DFT results

La3Mn4Sn4 [Immm, no. 71] by r2SCAN meta-GGA -> ρλ along the worst axis 57.5 ×10⁻¹⁶ Ω m²
2H delafossite silver indium oxide by r2SCAN meta-GGA -> Raman shift of the strongest line 612 cm-1, percent of the area under the Raman spectrum due to the strongest band 78, Raman scattering efficiency S of the strongest mode 45 ×10⁻⁹ per cm per sr, spectrally integrated Raman efficiency (all bands) 58 ×10⁻⁹ per cm per sr, average electronic dielectric constant 5.08
NaLi3CaGd4Mg3Si4O16F8 [C2, no. 5] by an estimate of Ce³⁺'s light (r²SCAN+U ΔSCF and a learned potential's force constants, scaled to measurement) -> estimated Ce³⁺ 5d→4f emission energy 2.33 eV
HfNiAl [P-62m, no. 189] by r2SCAN meta-GGA -> bulk modulus B0 158 GPa
YZrCu6 [Pmm2] by r2SCAN meta-GGA -> average QTAIM atomic volume of Y 14.6 Å³, average QTAIM atomic volume of Zr 14.0 Å³, average QTAIM atomic volume of Cu 15.5 Å³
HfZrBr8 [P2] by r²SCAN-L -> calculated minimum direct energy gap 3.077 eV
barium iron niobate [Fm-3m, no. 225] by HSE06 hybrid DFT -> highest Fe on-site moment magnitude within atom-centered spheres 4.08 Bohr magnetons
non-crystalline Sn0.46Ga0.35Zn0.19O1.635 by r²SCAN+rVV10 (remark: a learned potential made the glass) -> phonon heat capacity Cv(500 K) in the harmonic approximation 0.499 J/(g K), phonon heat capacity Cv(600 K) in the harmonic approximation 0.515 J/(g K)
Ga2Al4P3Sb3 [P-4m2, no. 115], -3.6% biaxial strain in the (001) plane by r2SCAN meta-GGA -> E(ε) − E(0) 24.32 meV atom⁻¹, average in-plane stress (tensile positive) -4.580 GPa
In30SnMoO32 [P4mm, no. 99] by r2SCAN meta-GGA -> G 27 GPa, tensile modulus 73 GPa
KNbO3–La0.5Y0.5ScO3 heterointerface grown on Ba0.5Sr0.5TiO3(001) by a dielectric-dependent hybrid + SOC (remark: this method failed a lab check: barrier for electrons) -> CBM of La0.5Y0.5ScO3 relative to KNbO3 3.34 eV
Pd5AgAu2 [Pbam, no. 55] by r2SCAN meta-GGA -> EFG tensor eigenvalue Vzz for Ag -0.62 ×10²¹ V/m²